Q: What unit cell volume has been measured for CuTe2 (Pa-3, 12 atoms per cell)?
A: 287.5 Å³.

Q: What unit cell volume has been measured for Si (cubic (FCC lattice), Fd-3m, 8 atoms per cell)?
A: 160.2 Å³.

Q: What unit cell volume has been measured for MgCuAs (Pnma, 24 atoms per cell, diffraction)?
A: 393.6 Å³.

Q: What unit cell volume has been measured for Ca2MgSi2O7 (P-421m, 24 atoms per cell, 297 K, diffraction)?
A: 307.5 Å³.

Task: give the experimental result for Ba5Er8Zn4O21 (I4/m, Z = 2, diffraction).
Answer: unit cell volume 1067 Å³

Task: give the experimental result for Cu2FeSiS4 (Pmn21, Z = 2, polycrystal).
Answer: unit cell volume 292.4 Å³

Q: What unit cell volume has been measured for HoZn (CsCl type, Pm-3m, 2 atoms per cell, 298 K)?
A: 44.66 Å³.

Q: What unit cell volume has been measured for Tl (β, cI2, Im-3m, 2 atoms per cell, above 230 °C)?
A: 58.37 Å³.

Q: What unit cell volume has been measured for Si (Fd-3m, 8 atoms per cell, diffraction)?
A: 160.2 Å³.

Q: What unit cell volume has been measured for IrSb (NiAs type, P63/mmc, Z = 2)?
A: 76 Å³.

Q: What unit cell volume has been measured for ErVB4 (Pbam, Z = 4, polycrystal, powder X-ray diffraction)?
A: 237.4 Å³.

Task: give the experimental result for UBe13 (fcc, Fm-3c, Z = 8).
Answer: unit cell volume 1069 Å³